Computed values

MnInAlF$_{6}$ (P312) by r2SCAN+U → 11 component of the elastic stiffness tensor in Voigt notation 79.8 GPa, 12 component of the elastic stiffness tensor in Voigt notation 53.7 GPa, 13 component of the elastic stiffness tensor in Voigt notation 25.2 GPa, 33 component of the elastic stiffness tensor in Voigt notation 39.4 GPa, 44 component of the elastic stiffness tensor in Voigt notation 10.0 GPa, 15 component of the elastic stiffness tensor in Voigt notation 3.7 GPa
SrSb$_{2}$F$_{12}$ (P$\bar{1}$), Cr$_{Sb}$ by r2SCAN+rVV10 with HSE06 band edges → E$_{ZPL}$ (hole capture, initial charge -1) 4.05 eV, relaxation energy for hole capture in charge state -1 1.22 eV, average phonon energy for hole capture in charge state -1 58 meV, Huang–Rhys factor S (lower bound, hole capture, q = -1) 21.2, classical hole capture barrier (q = -1) 1.63 eV, PL peak position for radiative hole capture by the -1 charge state 2.83 eV
Gd$_{3}$(SeO$_{3}$)$_{4}$F (P6$_{3}$mc) by DFT (r2SCAN) → 11 component of the elastic stiffness tensor in Voigt notation 95.1 GPa, 12 component of the elastic stiffness tensor in Voigt notation 34.3 GPa, 13 component of the elastic stiffness tensor in Voigt notation 30.1 GPa, 33 component of the elastic stiffness tensor in Voigt notation 97.3 GPa, 44 component of the elastic stiffness tensor in Voigt notation 29.5 GPa
Ti2VSi2Ge (Cmmm) by r2SCAN+rVV10 → electronic density of states near the Fermi level (within about 0.2 eV) 0.551 states/eV per atom
lutetium oxysulfide (P$\bar{3}$m1) by hybrid DFT (HSE06) → computed direct gap E$_{g}$^dir 4.24 eV, computed electronic band gap E$_{g}$ with SOC included 4.11 eV; vs lab value: band gap = 4.48 eV (powder, diffuse reflectance), optical gap = 4.48 eV (at an unstated temperature, by diffuse reflectance, on a powder)
La$_{2}$Co$_{2}$P$_{2}$N (C2/m) by DFT (r2SCAN) → zz component of the La electric-field-gradient tensor in its principal axis system -5.42 ×10²¹ V/m², electric field gradient asymmetry η at the lanthanum nucleus 0.61, absolute value of eQV_zz/h at the lanthanum nucleus 27.0 MHz, highest-frequency La NQR line 5.56 MHz, zz component of the Co electric-field-gradient tensor in its principal axis system 2.30 ×10²¹ V/m², electric field gradient asymmetry η at the cobalt nucleus 0.47
LaCo2In5 (Immm) by r2SCAN+SOC → cobalt orbital moment m$_{orb}$ for S ∥ c 0.103 μ_B
NaLuBi$_{2}$O$_{6}$ (R3) by r2SCAN+D3(BJ)-ATM → average volume per atom 14.5 Å^3/atom
CaY$_{3}$In$_{4}$ (R$\bar{3}$m) by DFT (r2SCAN) (remark: metallic, and in good metals electrons carry most of the heat) → ratio of bulk modulus to shear modulus 2.18, speed of longitudinal sound waves 3.89 km/s, shear wave velocity 2.07 km/s, average sound speed v$_{avg}$ 2.32 km/s, Debye temperature θ$_{D}$ 230 K, amorphous limit of the lattice thermal conductivity 0.50 W m⁻¹ K⁻¹
Nb$_{2}$Ni (P4/nmm) by vdW-DF2 → electronic density of states near the Fermi level (within about 0.2 eV) 0.993 states/eV per atom
Fe$_{6}$AlSi$_{5}$ (Immm) by DFT (r2SCAN) → ΔH$_{f}$ -0.30 eV/atom
Fe$_{5}$CoIr$_{6}$ (C2/m) by DFT (r2SCAN) → Co magnetic moment -2.29 μ_B
K$_{3}$HF$_{2}$ (Immm) by RS-DDH → computed minimum direct band gap 8.242 eV
Ba2CaSb2 (P21/c) by r2SCAN+rVV10 → m$_{e}$* at 6° from [10$\bar{1}$] 0.68 m_e, electron effective mass along the b axis 1.0 m_e, m$_{e}$* at 6° from [101] 2.0 m_e
cesium nitrite (Amm2) by HSEsol (remark: doubtful) → m$_{e}$* 2.27 m_e
CaMg(AsO4)F (C2/c), N on O's site, site 8f at 0.11 0.22 0.62, in the growth that favours it most by r2SCAN with HSE06 band edges → defect formation energy with E$_{F}$ halfway between the VBM and CBM 3.34 eV
ZnGa$_{2}$O$_{4}$ (100) [Fd$\bar{3}$m]/KMnF$_{3}$ (100) [Pm$\bar{3}$m] by r2SCAN+rVV10 with HSE06 band edges → ΔE$_{v}$ (ZnGa$_{2}$O$_{4}$ relative to KMnF$_{3}$) -2.03 eV, ΔE$_{c}$ (ZnGa$_{2}$O$_{4}$ relative to KMnF$_{3}$) -2.68 eV
SrCaCuO$_{3}$ (C2/m) by DFT (r2SCAN) → hull distance 8 meV atom⁻¹, cohesive energy E$_{c}$ 5.08 eV/atom, calculated density 4.93 g/cm^3
Ta2CrCu (P4/mmm) by PET-OMat-S (machine-learned potential) → average volume per atom 15.0 Å^3/atom
TaN (10$\bar{1}$1) [P$\bar{6}$m2]/KErTe$_{2}$ (0001) [R$\bar{3}$m] interface by r2SCAN+rVV10 (remark: this method failed a lab check: work of separation) → ideal work of separation 0.38 J m-2
P-31m Ta2N(11-2-1) on R3m GeTe(11-20) by r2SCAN+rVV10 → shortest distance across the interface 2.52 Å
Nb$_{2}$Ru$_{5}$Ge (Pbam) by DFT (r2SCAN) → ΔH$_{f}$ -0.35 eV/atom
YAlCO (P6$_{3}$mc) by DFT (PBEsol) → m$_{e}$* 0.47 m_e
H interstitial at the interface between TiC(111) and 4H-SiC(000$\bar{1}$), 3.05 × 10¹⁴ atoms per square centimeter by hybrid DFT (HSE06) (remark: a lone dopant may differ; an idealized interface; the same calculation in r2SCAN failed its lab check on Si and Ge) → ΔE of the interstitial in bulk 4H-SiC, referenced to the main interface site 1.96 eV, E$_{rel}$ of the interface interstitial vs. the main interface site 0.00 eV, interstitial energy in the TiC interior with respect to the main interface site -0.19 eV